At the PET-OMAD-S (machine-learned potential) level, InAl2P2Sb [I-4m2] shows a lowest ω_opt(Γ) (< 0 if imaginary) of 68.29 cm⁻¹, an average lattice thermal conductivity at 300 K of 23.12 W/mK, a κ_L (⊥ c, 300 K) of 26.46 W/mK and an isotropic average of the lattice thermal conductivity tensor at 300 K in the absence of isotopic disorder of 23.34 W/mK. In the lab, unstrained Lu (P63/mmc) shows a resistivity of 76.6 μΩ cm (in the basal plane, 295 K, handbook value), a resistivity of 34.7 μΩ cm (single crystal, along c, 298 K) and an electron–phonon coupling constant of 0.31. At the r2SCAN level, Lu [P63/mmc] (+2% biaxial strain in the (0001) plane) shows a lowest ω_opt(Γ) (< 0 if imaginary) of 69.63 cm⁻¹, a phonon contribution to the basal-plane electrical resistivity at 300 K of 66.32 μΩ·cm, a c-axis resistivity due to electron-phonon scattering at 300 K of 29.54 μΩ·cm, an electron-phonon mass enhancement parameter λ of 0.579 and a conduction-electron mean free path at 300 K of 2.555 nm. According to SevenNet-0 (machine-learned potential), Hf2Pd intermetallic [I4/mmm] (under biaxial strain of -0.5% in the (001) plane) has a lowest ω_opt(Γ) (< 0 if imaginary) of 85.45 cm⁻¹. According to r2SCAN, white tin (tin) (under biaxial strain of +0.8% in the (001) plane) has a lowest ω_opt(Γ) (< 0 if imaginary) of 47.07 cm⁻¹. At the r2SCAN level, Si2GeSn [Pmm2] (under biaxial strain of +2.25% in the (001) plane) shows a lowest ω_opt(Γ) (< 0 if imaginary) of 89.17 cm⁻¹. At the PBEsol level, lutetium indium phosphide (Lu3InP) [Pm-3m] shows a lowest ω_opt(Γ) (< 0 if imaginary) of 55.46 cm⁻¹. At the PET-OMat-S (machine-learned potential) level, AuAg2Sn intermetallic [P-6m2] shows a lowest ω_opt(Γ) (< 0 if imaginary) of 36.14 cm⁻¹. At the PBEsol level, W2IrCu intermetallic [Pmm2] shows a lowest ω_opt(Γ) (< 0 if imaginary) of 85.63 cm⁻¹.